First-principles data

[HSE06] monoclinic Ga2Cu7Ca3 (space group C2/m), neutral Cu antisite on the Ga site (CuGa), pure-element reservoirs, 36-atom supercell (remark: doubtful: it includes the strain energy of another functional's geometry): formation energy = 0.44 eV
[r²SCAN] monoclinic Al2BaTeO6 (space group C2/c): mean Bader basin volume (Ba) = 23.0 Å³, mean Bader basin volume (Al) = 3.7 Å³, mean Bader basin volume (Te) = 17.6 Å³, mean Bader basin volume (O) = 16.9 Å³
[r²SCAN+rVV10] CsCuZrSe3 (space group Cmcm): bulk over shear modulus = 1.51, longitudinal sound speed = 3.68 km/s, transverse sound speed = 2.18 km/s, mean sound speed = 2.42 km/s, Debye temperature = 242 K, minimum lattice thermal conductivity = 0.51 W/(m K)
[r²SCAN] hexagonal PtTmAs (space group P6_3/mmc): volume = 19.4 Å³/atom
[r²SCAN] monoclinic PdMg2F8 (space group C2/m), at a temperature of 300 K: median free path (heat carriers) = 27 nm, median speed (heat carriers) = 2.7 km/s, median lifetime (heat carriers) = 9.0 ps
[HSE06] BaS3 (space group P-421m): calculated smallest direct gap = 2.531 eV [experimental value: BaS3 (P-421m): optical gap 2.6 eV (give or take 0.1, at room temperature, from a Tauc plot of transmittance, on a polycrystalline film)]
[r²SCAN] monoclinic BiYSr2O6 (space group C2/m): mean distance from the Y site to its 4 nearest neighbours = 2.224 Å
[r²SCAN] Sr2Zr7O16 (space group R-3): specific heat at 300 K = 0.459 J/(g K)
[r²SCAN] tetragonal PdMg4Y5 (space group P4/mmm): formation energy = -0.26 eV/atom
[r²SCAN and HSE06] pyrochlore Tc2Nd2O7: highest polar longitudinal frequency = 691 cm-1
[r²SCAN+rVV10] tetragonal SrKCsI4 (space group I4mm): calculated band gap = 4.03 eV
[WC] UHg2 (space group P6/mmm), (10-10) surface, 4.4 Å film (remark: doubtful: it includes the strain energy of another functional's geometry): surface energy = 1.07 J/m2
[r²SCAN] tetragonal RuCu3S4 (space group I-42m): field gradient Vzz (Ru) = -2.07 ×10²¹ V/m², field gradient's asymmetry (Ru) = 0.00, quadrupole coupling size (Ru) = 23.0 MHz, highest NQR line (Ru) = 6.90 MHz, field gradient Vzz (S) = 5.70 ×10²¹ V/m², field gradient's asymmetry (S) = 0.07
[r²SCAN+rVV10] Pt3Sn(111)–α-In2Se3 monolayer (tetrahedral In down) interface: unrelaxed work of separation = 0.496 J/m², spacing = 2.978 Å, work function of the contact = 5.142 eV, change of vacuum level on adding the sheet = 0.948 eV
[r²SCAN] Sc2Cu2Ga3 (space group Cmcm): absorption of a small sphere in water (400 to 700 nm) = 20 μm²/μm³, absorption of a small sphere in water (700 to 1350 nm) = 6.3 μm²/μm³
[PET-OMat-S (machine-learned potential)] Ca2MgSe3 (space group Immm): shear modulus (Hill average) = 32.20 GPa, Young's modulus (Hill average) = 79.65 GPa, Poisson's ratio (Hill average) = 0.237, longitudinal speed of sound in a polycrystal = 4.941 km/s, transverse speed of sound in a polycrystal = 2.901 km/s, elastic Debye temperature = 328.8 K
[r²SCAN] tetragonal InCrTi2 (space group P4/mmm) (remark: metallic, and in good metals electrons carry most of the heat): bulk over shear modulus = 1.83, longitudinal sound speed = 5.65 km/s, transverse sound speed = 3.17 km/s, mean sound speed = 3.53 km/s, Debye temperature = 413 K, minimum lattice thermal conductivity = 1.0 W/(m K)
[r²SCAN] monoclinic Sn3GaPt2Ba2 (space group Cm): resistivity times mean free path along worst axis = 33.8 ×10⁻¹⁶ Ω m²
[r²SCAN] Hf2Ag3B3 (space group Amm2): magnetic moment = 0.00 μB/atom
[r²SCAN] tetragonal SnTl2Ce (space group P4/mmm): volume = 27.6 Å³/atom
[r²SCAN+U] Fe2InSnO6 (space group P1): elastic constant (C45) = -8.9 GPa, elastic constant (C46) = 6.9 GPa, elastic constant (C56) = -5.7 GPa
[HSE06+D3] AlAsSiS (space group P3m1), +0.5% biaxial strain in the (0001) plane: calculated band gap = 1.92 eV
[r²SCAN] tetragonal GaTi5Sb2 (space group I4/mcm): nearest neighbours (Ga–Ga) = 2.59 Å, nearest neighbours (Ti–Ti) = 2.59 Å, nearest neighbours (Ti–Ga) = 2.72 Å, nearest neighbours (Ti–Sb) = 2.74 Å
[r²SCAN+SOC] monoclinic PdNdKO3 (space group C2/m), electron carriers (remark: The undoped crystal's own electrons and holes change the coefficient by 10 μV/K or more up to 10¹⁹ per cm³ at 900 K, and the second set's often at heavier doping and lower temperature too. Those values hang on the gap, and on giving electrons and holes the same relaxation time. r2SCAN usually makes a gap too narrow. In the DFT code and without spin-orbit coupling, HSE06 gives these bands a gap of 2.35 eV): Seebeck coefficient at 600 K (doping 1e+18 per cm³) = -667 μV/K, Seebeck coefficient at 600 K (doping 1e+19 per cm³) = -478 μV/K, Seebeck coefficient at 600 K (doping 1e+20 per cm³) = -280 μV/K, Seebeck coefficient at 600 K (doping 1e+21 per cm³) = -91 μV/K
[r²SCAN] L12 SnPd3(1 1 1) slab, SnPd3 termination above SnPd3: outer atoms move out from slab middle (Pd) = -0.05 Å, outer atoms move out from slab middle (Sn) = -0.03 Å
[HSE06+SOC] tetragonal Ti2ZnLa2O8 (space group P-4m2), electron carriers: Seebeck coefficient at 900 K (doping 1e+18 per cm³) = -662 μV/K, Seebeck coefficient at 900 K (doping 1e+19 per cm³) = -464 μV/K, Seebeck coefficient at 900 K (doping 1e+20 per cm³) = -266 μV/K, Seebeck coefficient at 900 K (doping 1e+21 per cm³) = -81 μV/K
[HSE06] monoclinic SnLi2S3(1 0 1) slab (space group C2/c), SnLi2S3 termination above SnLi2S3, from the bulk band edges: surface electron affinity = 4.10 eV
[r²SCAN+rVV10] monoclinic C6H2Br2Cl3NO (space group P2_1/c): electrons per atom (filled shells, C 2p) = 2.4, band centre from the valence band top (filled shells, C 2p) = -5.39 eV, electrons per atom (filled shells, H 1s) = 0.6, band centre from the valence band top (filled shells, H 1s) = -7.43 eV, electrons per atom (filled shells, O 2p) = 4.6, band centre from the valence band top (filled shells, O 2p) = -3.94 eV
[r²SCAN+rVV10] InGaAs2(100) (P-4m2) [zincblende (110)] with a Ta3AlC2(0001) (P6_3/mmc) overlayer (remark: this method failed a lab check: work of separation): work of separation = 2.82 J/m²
[r²SCAN] monoclinic VSnNaO5 (space group C2/c): calculated least direct gap with spin-orbit coupling = 2.63 eV
[r²SCAN] monoclinic IrRhFe4 (space group C2/m): magnetisation = 2.11 T, spin polarisation at Fermi level = -49 %
[r²SCAN] cubic Rh3La3Te4 (space group I-43d): absorption of a small sphere in water (400 to 700 nm) = 8.5 μm²/μm³, absorption of a small sphere in water (700 to 1350 nm) = 4.3 μm²/μm³